DFT results

| Compound | Space group | Case | experiment | Method | Remark | Result |
|---|---|---|---|---|---|---|
| lanthanum cobalt gallium boride (LaCo2Ga2B) | P4/mmm | under +3.38% shear between [100] and [001] | - | PET-OMat-S (machine-learned potential) | without LO-TO splitting | top optical phonon 528 cm-1 |
| Ag-Al compound Ag5Al6 | C2/m | - | - | r2SCAN | - | elastic constant (C46) 6.5 GPa |
| TbBr2Cl | C2/m | - | - | r2SCAN+rVV10 | 4f levels left out | energy above hull 31 meV/atom; density 4.37 g/cm³ |
| Pd3SbO8 | R-3m | - | - | r2SCAN | - | resistivity times mean free path along worst axis 64.6 ×10⁻¹⁶ Ω m²; spin polarisation of current 48 % |
| gamma-TiAl | - | uniaxially strained by +1.5% along [110] | - | PBEsol | - | volume 15.8 Å³/atom |
| C10H8Br2Cl2N2Pd | P-1 | under an applied pressure of 0.5 GPa | C10H8Br2Cl2N2Pd (P-1) at ambient pressure: volume = 14.00 Å³/atom (150 K, diffraction) | HSE06+D3(BJ) | - | volume 13.2 Å³/atom |
| strontium selenide (SrSe) | R3m | - | SrSe (Fm-3m): refractive index = 2.22 (at 589 nm), refractive index = 2.19 (at 656 nm) | r2SCAN+rVV10 shifted to the HSE06 gap | - | refractive index at 589 nm (across c) 2.28; refractive index at 589 nm (along c) 2.36 |
| strontium tin telluride (SrSn2Te3) | P-3m1 | - | - | TPSS | - | energy of formation -0.79 eV/atom |
| europium cobalt arsenide (EuCo2As2) | I4/mmm | - | - | r2SCAN | - | reflectance (450 nm) 37 %; reflectance (550 nm) 48 %; reflectance (633 nm) 52 %; reflectance (650 nm) 52 % |
| lanthanum vanadium selenide (LaVSe4) | I41/a | - | - | PET-OMAD-S (machine-learned potential) | - | elastic constant C44 14.27 GPa; Poisson's ratio (Hill average) 0.363; longitudinal speed of sound in a polycrystal 3.497 km/s; transverse speed of sound in a polycrystal 1.623 km/s; elastic Debye temperature 183.0 K |
| BaCuAl3 | I4mm | - | - | PBEsol | without LO-TO splitting | top optical phonon 278 cm-1 |
| Rh-Bi compound Rh3Bi14 | Fddd | - | - | r2SCAN+rVV10 | - | density 11.2 g/cm³ |
| manganese niobium fluoride (MnNbF6) | P-1 | - | - | r2SCAN+U | - | isochoric specific heat at 298 K 0.654 J/(g K) |
| CuGaI2Br2 | P1 | - | - | r2SCAN+rVV10 | - | nearest neighbours (Ga–Br) 2.37 Å; nearest neighbours (Cu–Br) 2.46 Å; nearest neighbours (Ga–I) 2.56 Å |
| Ba3(AsO4)2 | R-3m | Cl on O's site, site 6c at 0 0 0.33 | - | r2SCAN with HSE06 band edges | further charges may be stable | emission width at 300 K (hole capture at charge -1) 0.69 eV |
| ZrSi2/CdS (0001) interface | - | - | - | r2SCAN | - | interface energy -0.92 J/m² |